{"compound": "LuNbO4 (110)/CaTe (100) stack", "method": "r2SCAN+rVV10 with HSE06 band edges", "ΔE_v (LuNbO4 relative to CaTe) [eV]": -3.13, "ΔE_c (LuNbO4 relative to CaTe) [eV]": 0.0500}
{"compound": "Al6AuNi5", "space_group": "#65", "method": "r2SCAN", "unscreened Drude plasma frequency ħω_p [eV]": 6.84, "unscreened plasma energy (minimum over polarisation directions) [eV]": 6.73, "lowest plasmon energy [eV]": 18.50, "fraction of incident sunlight absorbed by an opaque specimen [%]": 37, "visible light transmission (VLT) through a 10 nm film [%]": 29, "bandwidth of hyperbolic dispersion [eV]": 0.00}
{"compound": "zinc-blende SeZn", "space_group": "#216", "system": "(In_Zn–Al_Zn) defect complex", "method": "r2SCAN", "pairing energy (Al_Zn (q = +1) + In_Zn (q = +1) ⇌ (Al_Zn-In_Zn) (q = +2), energy released on pairing) [eV]": -0.37}
{"compound": "GaSb", "space_group": "#136", "experimental value": "GaSb (F-43m): formation enthalpy = -41.9 kJ/mol, or -0.217 eV per atom; GaSb (zincblende, F-43m): cohesive energy = 2.99 eV per atom, density = 5.62 g/cm³", "method": "r2SCAN+rVV10", "hull distance [meV atom⁻¹]": 92, "cohesive energy (E_coh) [eV atom⁻¹]": 3.03, "theoretical density [g/cc]": 5.29, "ΔE_f with SOC [eV atom⁻¹]": -0.114}
{"compound": "green phase BaCuHo2O5", "method": "r2SCAN+U", "net magnetisation without the 4f contribution [μB per formula unit]": 0.00}
{"compound": "AgF5Pt", "space_group": "#15", "method": "HSE06 + spin-orbit coupling", "conductivity-to-relaxation-time ratio (undoped, most conductive direction, 900 K) [×10¹⁸ per Ω m s]": 0.00072, "second-largest principal value of intrinsic σ/τ at 900 K [×10¹⁸ per Ω m s]": 4.2e-05, "undoped electrical conductivity over relaxation time along the third principal axis at 900 K [×10¹⁸ per Ω m s]": 2.5e-05}
{"compound": "Ba2La3Se6", "space_group": "#12", "method": "r2SCAN+rVV10", "colour parameter L*": 46, "colour parameter a*": 0.00, "yellowness (b*)": -11, "CIE 1976 a,b chroma": 11}
{"compound": "Al2CS", "space_group": "#122", "system": "v_Al center", "method": "r2SCAN with HSE06 band edges", "remark": "further charges may be stable", "emission FWHM at room temperature for electron capture in charge state +2 [eV]": 0.42}
{"compound": "GaPuF6", "space_group": "Fm-3m", "method": "r2SCAN+U", "magnitude of m_s(Pu) with SOC [Bohr magnetons]": 4.24, "total spin magnetic moment with spin-orbit coupling [μB per formula unit]": 4.85}
{"compound": "Al2S2Se", "space_group": "#71", "method": "rev-vdW-DF2", "polycrystalline shear wave velocity [km/s]": 3.744, "Debye temperature from elastic constants [K]": 457.9}
{"compound": "HLaO5S", "space_group": "#14", "method": "r2SCAN", "principal component of the electric field gradient at the lanthanum site [×10²¹ V/m²]": 6.57, "asymmetry parameter of the electric field gradient at La": 0.92, "magnitude of e²qQ/h at the La site [MHz]": 32.7, "position of the highest-frequency peak in the lanthanum NQR spectrum [MHz]": 6.37, "principal component of the electric field gradient at the hydrogen site [×10²¹ V/m²]": 4.08, "asymmetry parameter of the electric field gradient at H": 0.02}
{"compound": "CoIrTe6", "space_group": "#148", "method": "r2SCAN", "intensity reflection coefficient at 450 nm [%]": 57, "intensity reflection coefficient at 550 nm [%]": 61, "intensity reflection coefficient at 633 nm [%]": 59, "intensity reflection coefficient at 650 nm [%]": 58}